{"formula": "Cu4 Ga1 Zr1", "sg": "F4̄3m", "xc": "r2SCAN", "energy above hull [meV/atom]": 112, "cohesive energy [eV/atom]": 4.17, "states at Fermi level [per eV per atom]": 0.56, "unenhanced Sommerfeld coefficient [mJ/(mol K²)]": 7.92, "density [g/cm³]": 8.36}
{"formula": "Y3Au3Ga8", "sg": "C2/m", "xc": "r2SCAN", "energy above hull [meV/atom]": 33, "cohesive energy [eV/atom]": 3.85, "states at Fermi level [per eV per atom]": 0.37, "unenhanced Sommerfeld coefficient [mJ/(mol K²)]": 12.2, "density [g/cm³]": 8.85, "formation energy with spin-orbit coupling [eV/atom]": -0.629}
{"formula": "Hf5 Mn6 Nb1", "sg": "Immm", "xc": "r2SCAN", "energy above hull [meV/atom]": 123, "cohesive energy [eV/atom]": 4.82, "states at Fermi level [per eV per atom]": 0.85, "unenhanced Sommerfeld coefficient [mJ/(mol K²)]": 23.9, "density [g/cm³]": 10.26, "formation energy with spin-orbit coupling [eV/atom]": -0.027}
{"formula": "Ge1 In3 Sr4", "sg": "Pmm2", "xc": "r2SCAN", "energy above hull [meV/atom]": 22, "cohesive energy [eV/atom]": 2.88, "states at Fermi level [per eV per atom]": 0.27, "unenhanced Sommerfeld coefficient [mJ/(mol K²)]": 5.12, "density [g/cm³]": 4.65}
{"formula": "Mg1 O4 Te1", "sg": "P2₁/c", "xc": "r2SCAN", "isochoric heat capacity (50 K) [J/(mol K)]": 8.4, "isochoric heat capacity (100 K) [J/(mol K)]": 34.8, "isochoric heat capacity (200 K) [J/(mol K)]": 79.8, "isochoric heat capacity (298 K) [J/(mol K)]": 106.8, "isochoric heat capacity (600 K) [J/(mol K)]": 135.6, "isochoric heat capacity (1000 K) [J/(mol K)]": 144.6}
{"formula": "La2Sc4Ge3O2", "sg": "I4/mmm", "xc": "r2SCAN", "energy above hull [meV/atom]": 27, "cohesive energy [eV/atom]": 5.58, "states at Fermi level [per eV per atom]": 0.32, "unenhanced Sommerfeld coefficient [mJ/(mol K²)]": 8.2, "density [g/cm³]": 5.29}
{"formula": "Au1 C2 P1 Ti4", "sg": "P6̄m2", "xc": "r2SCAN", "energy above hull [meV/atom]": 77, "cohesive energy [eV/atom]": 6.02, "states at Fermi level [per eV per atom]": 0.65, "unenhanced Sommerfeld coefficient [mJ/(mol K²)]": 12.16, "density [g/cm³]": 6.95, "formation energy with spin-orbit coupling [eV/atom]": -0.930}
{"formula": "C₂H₁₃B₁₁KNO", "sg": "C2/m", "xc": "r²SCAN+rVV10", "isochoric heat capacity (50 K) [J/(mol K)]": 49, "isochoric heat capacity (100 K) [J/(mol K)]": 84, "isochoric heat capacity (200 K) [J/(mol K)]": 162, "isochoric heat capacity (298 K) [J/(mol K)]": 267, "isochoric heat capacity (600 K) [J/(mol K)]": 476, "isochoric heat capacity (1000 K) [J/(mol K)]": 589}
{"formula": "Ce3 La1 N6 Sm2", "sg": "C2/m", "xc": "r2SCAN", "energy above hull [meV/atom]": 5, "states at Fermi level [per eV per atom]": 0.54, "unenhanced Sommerfeld coefficient [mJ/(mol K²)]": 15.1, "density [g/cm³]": 7.89, "net moment without the 4f moments of Sm [μB per formula unit]": 0.00}
{"formula": "Ta3 V8 W1", "sg": "P3m1", "xc": "r2SCAN", "energy above hull [meV/atom]": 7, "cohesive energy [eV/atom]": 5.89, "states at Fermi level [per eV per atom]": 0.53, "unenhanced Sommerfeld coefficient [mJ/(mol K²)]": 15.0, "density [g/cm³]": 10.68, "formation energy with spin-orbit coupling [eV/atom]": -0.125}
{"formula": "Cu1 Pd1 Y1", "sg": "Cmcm", "xc": "r2SCAN", "energy above hull [meV/atom]": 48, "cohesive energy [eV/atom]": 4.63, "states at Fermi level [per eV per atom]": 0.55, "unenhanced Sommerfeld coefficient [mJ/(mol K²)]": 3.87, "density [g/cm³]": 7.70}
{"formula": "C1 Hf2 N1 Nb2", "sg": "Cmmm", "xc": "PBEsol+DMFT", "electronic heat capacity coefficient γ [mJ/(mol K²)]": 7.206}
{"formula": "TiPd2Au", "sg": "Pmmn", "xc": "r2SCAN", "energy above hull [meV/atom]": 5, "cohesive energy [eV/atom]": 4.65, "states at Fermi level [per eV per atom]": 0.50, "unenhanced Sommerfeld coefficient [mJ/(mol K²)]": 4.72, "density [g/cm³]": 12.29, "formation energy with spin-orbit coupling [eV/atom]": -0.583}
{"formula": "B1 Sn3 Zr5", "sg": "P6₃/mcm", "xc": "r2SCAN", "isochoric heat capacity (50 K) [J/(mol K)]": 60.3, "isochoric heat capacity (100 K) [J/(mol K)]": 137.7, "isochoric heat capacity (200 K) [J/(mol K)]": 189.9, "isochoric heat capacity (298 K) [J/(mol K)]": 206.1, "isochoric heat capacity (600 K) [J/(mol K)]": 219.6, "isochoric heat capacity (1000 K) [J/(mol K)]": 222.3}
{"formula": "N3 Ti2 Y1", "sg": "P3̄m1", "xc": "PBEsol+DMFT", "electronic heat capacity coefficient γ [mJ/(mol K²)]": 6.312}
{"formula": "F4 K1 Sm1", "sg": "Pnma", "xc": "r2SCAN", "vibrational entropy (50 K) [J/(mol K)]": 10.2, "vibrational entropy (100 K) [J/(mol K)]": 41.4, "vibrational entropy (200 K) [J/(mol K)]": 106.8, "vibrational entropy (298 K) [J/(mol K)]": 156.6, "vibrational entropy (600 K) [J/(mol K)]": 255.0, "vibrational entropy (1000 K) [J/(mol K)]": 330.0}
{"formula": "Ir3 Rh4 Zn1", "sg": "C2/m", "xc": "r2SCAN", "energy above hull [meV/atom]": 26, "cohesive energy [eV/atom]": 5.68, "states at Fermi level [per eV per atom]": 0.73, "unenhanced Sommerfeld coefficient [mJ/(mol K²)]": 13.84, "density [g/cm³]": 15.8, "formation energy with spin-orbit coupling [eV/atom]": -0.111}
{"formula": "Ta3NiC", "sg": "Cmcm", "xc": "r2SCAN", "energy above hull [meV/atom]": 58, "cohesive energy [eV/atom]": 7.71, "states at Fermi level [per eV per atom]": 0.71, "unenhanced Sommerfeld coefficient [mJ/(mol K²)]": 8.40, "density [g/cm³]": 14.6, "formation energy with spin-orbit coupling [eV/atom]": -0.485}
{"formula": "Co1 Fe1 La1 P2", "sg": "I4̄m2", "xc": "PBEsol+DMFT", "electronic heat capacity coefficient γ [mJ/(mol K²)]": 7.180}
{"formula": "In1 Ir4 La8", "sg": "C2/m", "xc": "r2SCAN", "energy above hull [meV/atom]": 41, "cohesive energy [eV/atom]": 5.47, "states at Fermi level [per eV per atom]": 0.80, "unenhanced Sommerfeld coefficient [mJ/(mol K²)]": 24.7, "density [g/cm³]": 8.22, "formation energy with spin-orbit coupling [eV/atom]": -0.650}
{"formula": "Cr1 La1 O8 P2", "sg": "P3̄", "xc": "r²SCAN+U", "isochoric heat capacity (50 K) [J/(mol K)]": 31, "isochoric heat capacity (100 K) [J/(mol K)]": 80, "isochoric heat capacity (200 K) [J/(mol K)]": 151, "isochoric heat capacity (298 K) [J/(mol K)]": 196, "isochoric heat capacity (600 K) [J/(mol K)]": 258, "isochoric heat capacity (1000 K) [J/(mol K)]": 282}
{"formula": "rock-salt tin monoselenide (SnSe)", "xc": "PBEsol", "mean linear thermal expansion coefficient at 300 K [10⁻⁶/K]": 20.15, "mean Grüneisen parameter at 300 K": 2.184, "heat capacity at constant pressure at 300 K [J/(mol K)]": 50.94, "entropy at 298.15 K [J/(mol K)]": 93.82, "measured": "SnSe (Pnma): standard entropy = 88.7 J/(mol K) (298 K); SnSe (orthorhombic, Pnma): heat capacity = 12.7 cal/(mol K) (300 K)"}
{"formula": "B36 C1 Mg3 Si9", "sg": "R3m", "xc": "r2SCAN", "vibrational entropy (50 K) [J/(mol K)]": 20, "vibrational entropy (100 K) [J/(mol K)]": 78, "vibrational entropy (200 K) [J/(mol K)]": 250, "vibrational entropy (298 K) [J/(mol K)]": 461, "vibrational entropy (600 K) [J/(mol K)]": 1049, "vibrational entropy (1000 K) [J/(mol K)]": 1597}
{"formula": "Ge1 Ir1 Zr1", "sg": "Pnma", "xc": "r2SCAN", "energy above hull [meV/atom]": 0.0, "cohesive energy [eV/atom]": 6.53, "states at Fermi level [per eV per atom]": 0.58, "unenhanced Sommerfeld coefficient [mJ/(mol K²)]": 4.11, "density [g/cm³]": 11.75, "formation energy with spin-orbit coupling [eV/atom]": -0.962, "measured": "Sommerfeld coefficient = 8.25 mJ/(mol K²) (from the heat capacity, on a polycrystal)"}
{"formula": "Cu1 Te8 Ti4", "sg": "F4̄3m", "xc": "PBEsol+DMFT", "electronic heat capacity coefficient γ [mJ/(mol K²)]": 26.53}
{"formula": "Rh2NiZn4", "sg": "I4/mmm", "xc": "PBEsol+DMFT", "electronic heat capacity coefficient γ [mJ/(mol K²)]": 2.884}
{"formula": "Co2Mn7N9", "sg": "C2/m", "xc": "r²SCAN, harmonic, at constant volume", "harmonic heat capacity at 298 K by r2SCAN [J/(mol K)]": 364}
{"formula": "La4 Rh3", "sg": "I4̄3d", "xc": "r2SCAN", "isochoric heat capacity (50 K) [J/(mol K)]": 114.8, "isochoric heat capacity (100 K) [J/(mol K)]": 155.4, "isochoric heat capacity (200 K) [J/(mol K)]": 169.4, "isochoric heat capacity (298 K) [J/(mol K)]": 172.2, "isochoric heat capacity (600 K) [J/(mol K)]": 174.3, "isochoric heat capacity (1000 K) [J/(mol K)]": 174.3}
{"formula": "Cd1 F6 Li3", "sg": "R3", "xc": "r2SCAN", "energy above hull [meV/atom]": 90, "cohesive energy [eV/atom]": 3.67, "states at Fermi level [per eV per atom]": 0.70, "unenhanced Sommerfeld coefficient [mJ/(mol K²)]": 16.6, "density [g/cm³]": 3.88}
{"formula": "Sb2 Sn1 Sr1", "sg": "I4/mcm", "xc": "r²SCAN+rVV10", "energy above hull [meV/atom]": 20, "cohesive energy [eV/atom]": 3.36, "states at Fermi level [per eV per atom]": 0.14, "unenhanced Sommerfeld coefficient [mJ/(mol K²)]": 1.36, "density [g/cm³]": 6.02, "formation energy with spin-orbit coupling [eV/atom]": -0.607}
{"formula": "amorphous Si45C23H21N11 at 2.408 g/cm³", "xc": "r²SCAN+rVV10", "remark": "a learned potential made the glass", "vibrational entropy at 300 K [k_B per atom]": 1.24, "zero-point energy [meV/atom]": 124}
{"formula": "Ni2 Rh1 Sc1", "sg": "P4/mmm", "xc": "r2SCAN", "energy above hull [meV/atom]": 60, "cohesive energy [eV/atom]": 5.17, "states at Fermi level [per eV per atom]": 0.70, "unenhanced Sommerfeld coefficient [mJ/(mol K²)]": 6.60, "density [g/cm³]": 8.27}